Simulation summary

GGA-PBEsol predicts that half-Heusler ScNiSb (under 2.5 GPa) has a lowest Γ-point phonon frequency excluding acoustic modes (imaginary reported as negative) of 212.4 cm-1, a lattice thermal conductivity (κ_xx + κ_yy + κ_zz)/3 at 300 K of 17.64 W/m-K and a mean κ_lat of the monoisotopic crystal at T = 300 K of 18.25 W/m-K. In the lab, ScNiSb (F-43m) at ambient pressure shows a thermal conductivity of 8.1 W/(m K) (295 K, measured total).